DFT results

With r2SCAN+rVV10, we obtain for LiCu2SbS4 in #82 a net moment of 0.00 μB per atom.
Calculations on TaV3Se8 in #187 with r2SCAN+rVV10 yield a net moment of 0.14 μB per atom.
Calculations on IrPdPt2 in #123 with r2SCAN yield a net moment of 0.20 μB per atom.
Calculations on CaCo3Fe8O16 in #160 with r2SCAN+U yield a net moment of 1.11 μB per atom.
Calculations on Cs8KYZr3Sb4As4 in #5 with r2SCAN yield a net moment of 0.00 μB per atom.
Calculations on MnPt7 in #225 with r2SCAN yield a net moment of 0.00 μB per atom.
Calculations on La2Sc2Si2O in #139 with r2SCAN yield a net moment of 0.24 μB per atom.
Calculations on Mn2CrPd6 in Fmmm with PBEsol yield a net moment of 1.30 μB per atom.
With r2SCAN, we obtain for AgIrTeO6 in #163 a net moment of 0.00 μB per atom.
With r2SCAN+rVV10, we obtain for La3Ni2Sn3 in #63 a net moment of 0.00 μB per atom.
Measurements on Eu3Bi2S4F4 (I4/mmm) find a saturation moment per atom of 1.291 μB (polycrystal, saturation value of a Brillouin fit to M(H) at 5 K). With r2SCAN+rVV10, we obtain for Eu3Bi2S4F4 in I4/mmm a net moment of 1.57 μB per atom.
With r2SCAN+rVV10, we obtain for Cu2GeSe4 in #121 a net moment of 0.00 μB per atom.
With r2SCAN, we obtain for Cu4MgO5 in #87 a net moment of 0.00 μB per atom.
Calculations on CoNi6Cu in Fm-3m with r2SCAN yield a net moment of 0.73 μB per atom.
Calculations on Ge3Te4 in #166 with rev-vdW-DF2 yield a net moment of 0.00 μB per atom.
Calculations on Cr8HfTi7F48 in #139 with r2SCAN+U yield a net moment of 0.00 μB per atom.
Calculations on Ta5Sn2Ge in #140 with r2SCAN+rVV10 yield a net moment of 0.00 μB per atom.
Calculations on MnFe4Ni5 in #83 with PBEsol yield a net moment of 1.51 μB per atom.
Calculations on Na2USe3 in #12 with r2SCAN+rVV10 (remark: the magnetic order is undecided) yield a net moment of 0.00 μB per atom.
Calculations on copper(II) hexafluoroantimonate in #2 with r2SCAN+U+rVV10 yield a net moment of 0.00 μB per atom.
With r2SCAN+rVV10, we obtain for CsAgMoS4 in #82 a net moment of 0.00 μB per atom.
With HSE06, we obtain for CoNi3Pd2 in #156 a net moment of 0.87 μB per atom.
Calculations on Li2MgGeTe4 in #31 with r2SCAN yield a net moment of 0.00 μB per atom.
Calculations on KCr3S3 in #176 with r2SCAN yield a net moment of 0.00 μB per atom.